Calculated properties

| formula | space group | case | theory | remark | result | measured |
|---|---|---|---|---|---|---|
| rhombohedral barium osmium bismuth oxide Ba2OsBiO6 | R-3 | - | r2SCAN+rVV10 | not the ground state | hole mass (harmonic mean over directions) 2.020 m_e; largest spin moment on one atom 1.621 μB | - |
| monoclinic barium magnesium cadmium oxide Ba3MgCd2O6 | C2 | - | r²SCAN | doubtful | hole mass (harmonic mean over directions) 5.357 m_e | - |
| orthorhombic MnGeO2 | Cmc21 | - | mBJ | doubtful | hole mass (harmonic mean over directions) 2.437 m_e | - |
| SrBaNI | P-3m1 | - | TM | doubtful | hole mass (harmonic mean over directions) 3.917 m_e | - |
| γ-GaSe | R3m | - | r2SCAN+D3(BJ) | - | hole mass (harmonic mean over directions) 0.315 m_e | GaSe (phase not stated): hole mass 0.5 m_e (density-of-states, approximate value, p-type, Hall constant) |
| LiBaBiICl5 | P1 | - | r²SCAN | doubtful | hole mass (harmonic mean over directions) 2.108 m_e | - |
| rhombohedral Sr2NBr | R3m | - | GGA-PBEsol | doubtful: two programs disagree under PBEsol | hole mass (harmonic mean over directions) 3.225 m_e | - |
| wurtzite ZnS | - | - | r²SCAN | - | hole mass (harmonic mean over directions) 0.497 m_e | hole mass 1.4 m_e (along c, top) |
| cubic rubidium tin hydride Rb2SnH6 | Fm-3m | - | AM05 | - | hole mass (harmonic mean over directions) 0.999 m_e | - |
| triclinic SiGe3N4O2 | P1 | - | BLYP | doubtful | hole mass (harmonic mean over directions) 2.901 m_e | - |
| 2H-YCuO2 | - | -4.5% biaxial strain in the (0001) plane | GGA-PBEsol | doubtful | hole mass (harmonic mean over directions) 1.542 m_e | - |
| triclinic C26H8I2F14N2O4 | P-1 | - | HSE06+D3(BJ) | doubtful | hole mass (harmonic mean over directions) 5.658 m_e | - |
| tetragonal silver zinc gallium sulfide AgZn2GaS4 | I-42m | - | r²SCAN | - | hole mass (harmonic mean over directions) 0.602 m_e | - |
| Rb4CdP2 | R-3m | - | GGA-PBEsol | - | hole mass (harmonic mean over directions) 1.872 m_e; shear modulus (Hill average) 7.36 GPa; Young's modulus (Hill average) 19.09 GPa; elastic constant C11 27.25 GPa; elastic constant C12 10.11 GPa; elastic constant C13 7.56 GPa | - |
| rhombohedral C4Cl3CoO4Ge | R3 | - | optB88-vdW | doubtful | hole mass (harmonic mean over directions) 7.188 m_e | - |
| monoclinic sodium gallium chromium oxide NaGaCr2O8 | C2/m | +1.2% biaxial strain in the (100) plane | GGA-PBEsol | doubtful | hole mass (harmonic mean over directions) 2.145 m_e | - |
| monoclinic mercury indium lead bromide HgIn2PbBr4 | C2/m | - | r²SCAN | - | hole mass (harmonic mean over directions) 0.638 m_e; shear modulus (Hill average) 7.57 GPa; Young's modulus (Hill average) 19.69 GPa; Poisson's ratio (Hill average) 0.300; longitudinal speed of sound in a polycrystal 2.115 km/s; transverse speed of sound in a polycrystal 1.130 km/s | - |
| rhombohedral Zn2SnGeO6 | R3 | - | r²SCAN | - | hole mass (harmonic mean over directions) 2.219 m_e | - |
| C8H12S4 | P-1 | at 1.5 GPa | mBEEF | doubtful | hole mass (harmonic mean over directions) 2.274 m_e | - |
| monoclinic potassium lithium hafnium selenide K2Li2HfSe4 | C2/m | - | SCAN | doubtful | hole mass (harmonic mean over directions) 0.583 m_e | - |
| CTe2 | P42/mnm | - | rVV10 | - | hole mass (harmonic mean over directions) 0.400 m_e | - |
| MgZnTiSnO6 | R3 | - | r2SCAN+D3(BJ) | - | hole mass (harmonic mean over directions) 1.510 m_e; highest zone-centre vibration of the computed cell 686.6 cm⁻¹; energy of mixing from Zn2TiSnO6 and Mg2TiSnO6 in the R3 structure -8.302 meV/atom | - |
| GeH3BCl5NSi | P21/m | at 3 GPa | r2SCAN+D3(BJ) | - | hole mass (harmonic mean over directions) 2.019 m_e | - |
| BaSrMg2O8 | C2 | 2 + 2 superlattice | r²SCAN | - | hole mass (harmonic mean over directions) 2.356 m_e | - |